Calculated properties

crystal & space group & system & functional & remark & result & experimental value \\
\hline
K3LiO6Pd2 & #12 & - & HSE06 hybrid DFT & - & calculated minimum direct band gap 3.09 eV; calculated energy gap including spin-orbit interaction 2.96 eV & - \\
HgCd2S3 & Cmc21 & - & r2SCAN+rVV10 & - & atomic volume 25.2 Å³/atom & - \\
Br2I4Na3Sc & #5 & - & r2SCAN+rVV10 & - & average QTAIM atomic volume of Na 9.8 Å³; average QTAIM atomic volume of Sc 11.1 Å³; average QTAIM atomic volume of I 52.4 Å³; average QTAIM atomic volume of Br 41.9 Å³ & - \\
CsGeSe4Sm & #19 & - & r2SCAN meta-GGA & - & unit-cell parameter b 7.145 Å; cell length c 18.551 Å & a = 6.707, b = 7.067, c = 18.334 Å (298 K, diffraction, on the paper's own axes) \\
KO3V & #57 & (100) surface plane, K termination above O & r2SCAN meta-GGA & - & surface energy 0.45 J/m^2 & - \\
HfO8P2Sr & #12 & - & DFT (PBEsol) & - & E_f -2.91 eV/atom & - \\
Mg2In6Sn & C2/m & - & r2SCAN meta-GGA & - & σ_abs/V for a small spherical nanoparticle in water at λ = 400–700 nm 5.2 μm²/μm³; σ_abs/V for a small spherical nanoparticle in water at λ = 700–1350 nm 1.3 μm²/μm³ & - \\
Pt3SnY & #107 & - & r2SCAN meta-GGA & - & Fermi-level DOS projected onto Y 4d orbitals (per eV per Y atom) 0.47; Fermi-level DOS projected onto Pt 5d orbitals (per eV per Pt atom) 0.30; Fermi-level DOS projected onto Sn 5s orbitals (per eV per Sn atom) 0.058; Fermi-level DOS projected onto Sn 5p orbitals (per eV per Sn atom) 0.46 & - \\
CoFe3Sb4Ti4 & #215 & - & r2SCAN meta-GGA & - & bulk elastic modulus 112 GPa & - \\
Ti4MoCu3 & P4/mmm & - & BEEF-vdW & - & atomic volume 15.2 Å³/atom & - \\
ZrSnO4 & I-4m2 & +2.4% biaxial strain in the (001) plane, other dimensions held & rigid-ion Morse (force field) & - & lowest zone-center optical phonon frequency (negative if imaginary) 175.4 cm⁻¹ & - \\
Ca(BH4)2 & P42/m & - & r2SCAN meta-GGA & - & principal component of the electric field gradient at the calcium site 1.72 ×10²¹ V/m²; quadrupole asymmetry parameter for calcium 0.86; abs(CQ) for Ca 1.70 MHz; position of the highest-frequency peak in the calcium NQR spectrum 0.335 MHz; principal component of the electric field gradient at the boron site -0.149 ×10²¹ V/m²; quadrupole asymmetry parameter for boron 0.17 & - \\
Ga2TaZr2 & #127 & - & r2SCAN meta-GGA & - & ρλ product along the least favorable axis 19.1 ×10⁻¹⁶ Ω m² & - \\
pyrite-type MgO2 & - & - & PBEsol+D3(BJ) & - & lowest zone-center optical phonon frequency (negative if imaginary) 216.1 cm⁻¹; one-third of the trace of the high-frequency dielectric tensor 3.053; mean long-wavelength refractive index 1.747; extraordinary minus ordinary refractive index 0.000 & - \\
VSi2–ZnO(0001) interface & - & - & r2SCAN meta-GGA & - & specific interfacial energy 0.15 J/m^2 & - \\
Zr4Fe4Si7 & I4/mmm & - & r2SCAN meta-GGA & - & imaginary part of the interband dielectric function at 0.5 eV 64; imaginary part of the interband dielectric function at 0.75 eV 42; imaginary part of the interband dielectric function at 1 eV 35; imaginary part of the interband dielectric function at 1.25 eV 26; imaginary part of the interband dielectric function at 1.5 eV 25; imaginary part of the interband dielectric function at 2 eV 20 & - \\
Cl3HgK & #221 & - & SCAN+rVV10 & - & calculated band gap 0.00 eV & - \\
HfMo6O24Tl8 & #12 & - & HSE06 hybrid DFT & - & calculated band gap 4.41 eV & - \\
wurtzite InP & #186 & shear strain of +3% between the [11-20] and [0001] directions & r2SCAN meta-GGA & - & lowest zone-center optical phonon frequency (negative if imaginary) 53.86 cm⁻¹ & - \\
C11H24Cl6Ga2Te2 & #2 & at a pressure of 1 GPa & MVS & doubtful & average electron effective mass 3.04 m_0 & - \\
Sc5Si3 on Si(111), with segregated Al & - & - & r2SCAN meta-GGA & - & specific interfacial energy 0.51 J/m^2 & - \\
C6H7O3F & #1 & - & r2SCAN+rVV10 & - & average QTAIM atomic volume of C 6.9 Å³; average QTAIM atomic volume of H 5.7 Å³; average QTAIM atomic volume of O 13.0 Å³; average QTAIM atomic volume of F 14.4 Å³ & - \\
RhSi–CdTe(001) interface & - & - & r2SCAN with HSE06 band edges & this method failed a lab check: a barrier's change between two contacts on one III–V crystal; this method failed a lab check: a barrier's change between two nitrides or other such compounds on Si or Ge & Schottky barrier to the conduction band 0.25 eV; Schottky barrier to the valence band 0.99 eV & - \\
V8AlGe2 & C2/m & - & DFT (PBEsol) & - & atomic volume 13.3 Å³/atom & - \\
SrSn2Cl6·5H2O & #15 & electron self-trapping & r2SCAN+rVV10 & - & polaron binding energy 1.37 eV; energy level below the conduction band minimum 3.14 eV; distortion energy E_dist 1.77 eV & - \\
O8Sn3Ti & #71 & - & r2SCAN meta-GGA & - & Fröhlich α (electrons) 2.66; electron polaron binding energy 211 meV; electron effective mass including polaronic renormalisation 2.3 m_0; hole–LO-phonon Fröhlich coupling αh 2.82; binding energy E_pol of a hole polaron 226 meV; hole polaron effective mass 2.9 m_0 & - \\
CdGa2Se4 & #7 & - & r2SCAN+rVV10 & - & net magnetization 0.00 Bohr magnetons per atom & - \\
GdI3O9 & #14 & - & r2SCAN meta-GGA & - & principal component of the electric field gradient at the gadolinium site -9.83 ×10²¹ V/m²; quadrupole asymmetry parameter for gadolinium 0.93; abs(CQ) for Gd 302 MHz; position of the highest-frequency peak in the gadolinium NQR spectrum 172 MHz & - \\
ML PbI2 in contact with VN(100) & - & - & r2SCAN+rVV10 & - & ideal work of separation (unrelaxed) 0.308 J/m^2; interlayer distance 3.35 Å; contact work function 3.794 eV; vacuum level with the sheet relative to that without it 0.022 eV & - \\
F3Ga & #204 & - & r2SCAN meta-GGA & - & principal component of the electric field gradient at the gallium site -0.078 ×10²¹ V/m²; quadrupole asymmetry parameter for gallium 0.00; abs(CQ) for Ga 0.324 MHz; position of the highest-frequency peak in the gallium NQR spectrum 0.162 MHz; principal component of the electric field gradient at the fluorine site 15.3 ×10²¹ V/m²; quadrupole asymmetry parameter for fluorine 0.14 & - \\
wurtzite GaN & P63mc & O on N's site next to Zn on Ga's site & r2SCAN meta-GGA & - & association energy (isolated defects minus complex) for (O_{N}–Zn_{Ga})^{0} from O_{N}^{+1} + Zn_{Ga}^{-1} 0.85 eV & - \\
AgC2SnZr4 & #187 & - & DFT (PBEsol) & - & bulk elastic modulus 132 GPa & - \\